DFT results

Al3CuPt (space group P3m1, #156), cell parameters taken from CoCuAl3 by DFT-r2SCAN => electronic DOS in a window of about ±0.2 eV centered on the Fermi energy 0.182 states/eV per atom, direction-averaged Drude plasma frequency 5.662 eV, free-carrier plasma energy in the ab plane 5.942 eV, c-axis Drude plasma frequency 5.056 eV, bulk resistivity × MFP, directional mean 15.37 10⁻¹⁶ Ω m², basal-plane resistivity scaling figure of merit (ρ0λ) 14.08 10⁻¹⁶ Ω m²
Mo, +1.5% [001]/[110] shear strain by DFT-PBE => electronic DOS in a window of about ±0.2 eV centered on the Fermi energy 0.632 states/eV per atom, mean carrier speed at the Fermi energy 7.746 10⁵ m/s, direction-averaged Drude plasma frequency 8.532 eV, bulk resistivity × MFP, directional mean 6.099 10⁻¹⁶ Ω m², shear stress 1.636 GPa; vs measured: Mo (Im-3m): product of resistivity and mean free path = 6.2 10⁻¹⁶ Ω m² (film, 295 K, by Fuchs' model, Fuchs-Sondheimer fit of resistivity against thickness); unstrained Mo (Im-3m): plasma energy = 5.78 eV (from infrared Drude fit, optical)
OsSi (space group Pm-3m) by MS2 => electronic DOS in a window of about ±0.2 eV centered on the Fermi energy 0.128 states/eV per atom
RuLaC (space group P4/nmm, #129) by DFT-r2SCAN => electronic DOS in a window of about ±0.2 eV centered on the Fermi energy 0.854 states/eV per atom, Hill shear modulus 30.63 GPa, Hill-averaged Young's modulus 79.33 GPa, second-order elastic constant C11 141.5 GPa, second-order elastic constant C12 60.82 GPa, second-order elastic constant C13 37.57 GPa
VB (space group Cmcm, #63), cell parameters taken from NiB by DFT-PBE => electronic DOS in a window of about ±0.2 eV centered on the Fermi energy 0.257 states/eV per atom, mean carrier speed at the Fermi energy 3.698 10⁵ m/s
AgCu2Sn (space group Amm2), -1% biaxial strain in the (100) plane by DFT-r2SCAN => electronic DOS in a window of about ±0.2 eV centered on the Fermi energy 0.247 states/eV per atom
TaNbWC3 (space group I4mm) by MS2 => electronic DOS in a window of about ±0.2 eV centered on the Fermi energy 0.370 states/eV per atom
YSi2 (space group R-3m, #166), cell parameters taken from CaSi2 by DFT-PBEsol => electronic DOS in a window of about ±0.2 eV centered on the Fermi energy 0.441 states/eV per atom, mean carrier speed at the Fermi energy 5.462 10⁵ m/s, direction-averaged Drude plasma frequency 4.169 eV, c-axis Drude plasma frequency 3.139 eV, bulk resistivity × MFP, directional mean 16.68 10⁻¹⁶ Ω m², basal-plane resistivity scaling figure of merit (ρ0λ) 14.08 10⁻¹⁶ Ω m²
NbV3N4 (space group P4/mmm, #123) by r2SCAN+D3(BJ)-ATM => electronic DOS in a window of about ±0.2 eV centered on the Fermi energy 0.763 states/eV per atom
Pd (space group Fm-3m), at 2 GPa by PBE+SOC => electronic DOS in a window of about ±0.2 eV centered on the Fermi energy 2.053 states/eV per atom, mean carrier speed at the Fermi energy 2.833 10⁵ m/s
Ti2AlC MAX phase (space group P63/mmc), +3% biaxial strain in the (0001) plane, other dimensions held by DFT (LDA) => electronic DOS in a window of about ±0.2 eV centered on the Fermi energy 0.332 states/eV per atom
Mg3S2 (space group R32, #155) by DFT-PBEsol => electronic DOS in a window of about ±0.2 eV centered on the Fermi energy 0.435 states/eV per atom
CsCl-type RuSi by DFT-PBEsol => electronic DOS in a window of about ±0.2 eV centered on the Fermi energy 0.120 states/eV per atom, direction-averaged Drude plasma frequency 5.753 eV, bulk resistivity × MFP, directional mean 16.95 10⁻¹⁶ Ω m²
B2 CuSc (space group Pm-3m, #221) by DFT-r2SCAN => electronic DOS in a window of about ±0.2 eV centered on the Fermi energy 0.630 states/eV per atom, mean carrier speed at the Fermi energy 5.390 10⁵ m/s
nickeline (NiAs) (space group P63/mmc), at 8 GPa by WC => electronic DOS in a window of about ±0.2 eV centered on the Fermi energy 0.511 states/eV per atom, mean carrier speed at the Fermi energy 6.074 10⁵ m/s
B3N2Sb (space group I-4m2, #119) by AM05 => electronic DOS in a window of about ±0.2 eV centered on the Fermi energy 0.209 states/eV per atom
Ge2P2Te, 2D form, bilayer, parallel stacking, P over P by PBE+D3 => electronic DOS in a window of about ±0.2 eV centered on the Fermi energy 0.265 states/eV per atom
SnTe (space group R-3m), on the lattice of GeTe by WC (remark: doubtful) => electronic DOS in a window of about ±0.2 eV centered on the Fermi energy 0.112 states/eV per atom
CsCl-type AgLi by WC => electronic DOS in a window of about ±0.2 eV centered on the Fermi energy 0.290 states/eV per atom, direction-averaged Drude plasma frequency 7.675 eV, bulk resistivity × MFP, directional mean 9.423 10⁻¹⁶ Ω m²
Ga4NAs3 (space group P-43m) by DFT-PBEsol => electronic DOS in a window of about ±0.2 eV centered on the Fermi energy 0.130 states/eV per atom, Hill shear modulus 43.06 GPa, Hill-averaged Young's modulus 110.3 GPa, second-order elastic constant C11 126.0 GPa, second-order elastic constant C12 63.17 GPa, second-order elastic constant C44 53.21 GPa
MgCNi3 (space group Pm-3m, #221), -1.2% (001) biaxial strain by DFT-PBEsol => electronic DOS in a window of about ±0.2 eV centered on the Fermi energy 0.855 states/eV per atom, direction-averaged Drude plasma frequency 3.408 eV, free-carrier plasma energy in the ab plane 3.420 eV, c-axis Drude plasma frequency 3.383 eV, bulk resistivity × MFP, directional mean 10.90 10⁻¹⁶ Ω m², basal-plane resistivity scaling figure of merit (ρ0λ) 10.96 10⁻¹⁶ Ω m²; vs measured: unstrained MgCNi3 (Pm-3m): plasma energy = 2.11 eV (polycrystal, 300 K, Drude-Lorentz fit to infrared conductivity)
VWGe2Si2 (space group P4/mmm, #123) by DFT-PBEsol => electronic DOS in a window of about ±0.2 eV centered on the Fermi energy 0.321 states/eV per atom, Hill shear modulus 154.2 GPa, Hill-averaged Young's modulus 362.7 GPa, second-order elastic constant C11 321.6 GPa, second-order elastic constant C12 141.4 GPa, second-order elastic constant C13 87.50 GPa
CdLu (space group Pm-3m, #221), cell parameters taken from LuZn by optB88-vdW => electronic DOS in a window of about ±0.2 eV centered on the Fermi energy 0.952 states/eV per atom, mean carrier speed at the Fermi energy 3.519 10⁵ m/s
δ-HfN, at 6 gigapascals by DFT-r2SCAN => electronic DOS in a window of about ±0.2 eV centered on the Fermi energy 0.288 states/eV per atom, mean carrier speed at the Fermi energy 11.48 10⁵ m/s